Computed values

HISS gives HgGaSSe in R3m a DOS within ~0.2 eV of EF of 0.457 states/eV per atom.

r2SCAN predicts that Cu2CdGeSe2Te2 in C2 has a mean atomic volume of 25.8 Å³/atom.

r2SCAN+rVV10 gives IrBr3 in P-31m a mean atomic volume of 26.6 Å³/atom. Measurements on IrBr3 (C2/m) find a volume of 25.96 Å³/atom (diffraction).

HSE06 gives Ta3Ru4Cu in Pmmm (+4.5% uniaxial strain along [001]) a lowest zone-centre optic mode frequency (negative when imaginary) of 83.69 cm⁻¹.

r2SCAN gives Cr2Mn4Zn3N3 in C2/c an average Bader charge of Cr of 1.04 e, an average Bader charge of Mn of 0.89 e, an average Bader charge of Zn of -0.30 e and an average Bader charge of N of -1.58 e.

a dielectric-dependent hybrid + spin-orbit coupling gives a sodium tantalate/lanthanum aluminate heterostructure, strained to NaTaO3 (001) a valence-band edge of NaTaO3 above that of LaAlO3 of -0.406 eV, a theoretical bandgap of NaTaO3 of 4.481 eV and a theoretical bandgap of LaAlO3 of 5.395 eV.

PBEsol gives antifluorite Na2Te a theoretical bandgap of 2.02 eV.

r2SCAN with HSE06 band edges predicts that Co on Sc's site in Sc4SeS5 in C2/m (site 4i at 0.18 0 0.12) has a trap level Et − Ev (1+/0) of 0.28 eV and a trap depth Ec − Et (1+/0) of 0.71 eV.

r2SCAN gives ZrTiRh2 in Cmcm a DOS at the Fermi level of 0.49 per eV per atom.

r2SCAN predicts that stannite Cu2CdSnSe4 in I-42m has a square root of the per-axis mean-square displacement (MSD) of Cu at 0 K of 0.056 Å, a square root of the per-axis mean-square displacement (MSD) of Cd at 0 K of 0.047 Å, a square root of the per-axis mean-square displacement (MSD) of Sn at 0 K of 0.039 Å and a square root of the per-axis mean-square displacement (MSD) of Se at 0 K of 0.044 Å.

HSE06 gives the cubic copper(I) iodide (100)/tetragonal AlInAs2 (001) [zincblende (100)] interface, fit 4 (remark: not checked against measurements) a valence-band edge of CuI above that of AlInAs2 of 0.57 eV and a conduction-band edge of CuI above that of AlInAs2 of 1.70 eV.

r2SCAN predicts that TiNbAl2 in P4/mmm has a 450 nm reflectance of 48 %, a 550 nm reflectance of 49 %, a 633 nm reflectance of 52 % and a 650 nm reflectance of 53 %.

r2SCAN predicts that Ba2(O2)F6 in P-1 has an energy above the convex hull of 71 meV per atom, an E_coh per atom of 3.97 eV per atom and a theoretical density of 4.05 g/cm3.

r2SCAN predicts that Zn3InGaO6 in R3m has a square root of the per-axis mean-square displacement (MSD) of Zn at 298 K of 0.081 Å, a square root of the per-axis mean-square displacement (MSD) of In at 298 K of 0.068 Å, a square root of the per-axis mean-square displacement (MSD) of Ga at 298 K of 0.066 Å and a square root of the per-axis mean-square displacement (MSD) of O at 298 K of 0.077 Å.

r2SCAN+rVV10 predicts that Ba4BiP2 in I-42d has a n(P 3p) per atom summed over filled states of 4.8 and a barycentre of the filled part of the P 3p band referenced to the Fermi energy of -0.79 eV.

r2SCAN shifted to the HSE06 gap predicts that Sr2NpO2N2 in I4/mmm has a theoretical absorption edge offset above Eg of 0.00 eV, a threshold energy for direct absorption of 10 per micrometer of 1.84 eV, a coefficient of direct absorption for 589 nm light of 10 per μm and an ideal solar cell efficiency for a 0.5 μm thick absorber with direct absorption only of 27.3 %.

HSE06 predicts that the (V_Hf + Si_Hf) complex in hafnon (HfSiO4) has a metastable trap level Et − Ev (2−/3−) of 1.94 eV and a metastable trap depth Ec − Et (2−/3−) of 5.30 eV.

optPBE-vdW gives a (1 0 0)-oriented surface of LaNi9In2 in P4/mbm (t_film = 12.3 Å) (remark: doubtful: it includes the strain energy of another functional's geometry) a surface energy of 1.68 J/m².

r2SCAN gives La6Mg23Se in Fm-3m an intraband plasma frequency of 1.88 eV, a root-mean-square Fermi velocity of 2.21 ×10⁵ m/s and a figure of merit ρ0λ of 34.9 ×10⁻¹⁶ Ω m².

r2SCAN with HSE06 band edges gives the point defect V_Ge in chalcopyrite-type ZnGeP2 (under the most favorable growth conditions for the defect) (remark: further charges may be stable) a ΔEf(q = +2) with the Fermi energy at the VBM of 1.42 eV, a ΔEf(q = +1) with the Fermi energy at the VBM of 1.64 eV, a ΔEf(q = 0) with the Fermi energy at the VBM of 1.98 eV, a ΔEf(q = -1) with the Fermi energy at the VBM of 4.03 eV, a ΔEf(q = -2) with the Fermi energy at the VBM of 5.32 eV and a ΔEf(q = -3) with the Fermi energy at the VBM of 6.97 eV.

r2SCAN predicts that Mn2NiCuSb2 in F-43m has a theoretical bandgap of 0.00 eV.

r2SCAN+D4 gives TiTaSe4 in P2/m a formation enthalpy of -1.12 eV per atom.

r2SCAN+rVV10 gives PdRh2Nb4Se12 in C2/m a magnetic moment per atom of 0.00 μ_B/atom.

r2SCAN predicts that Sr2Al3Sn in R-3m has a hyperbolic window width of 0.00 eV and a mean imaginary dielectric constant ε₂ due to interband transitions at wavelengths of 800 to 2500 nm of 40.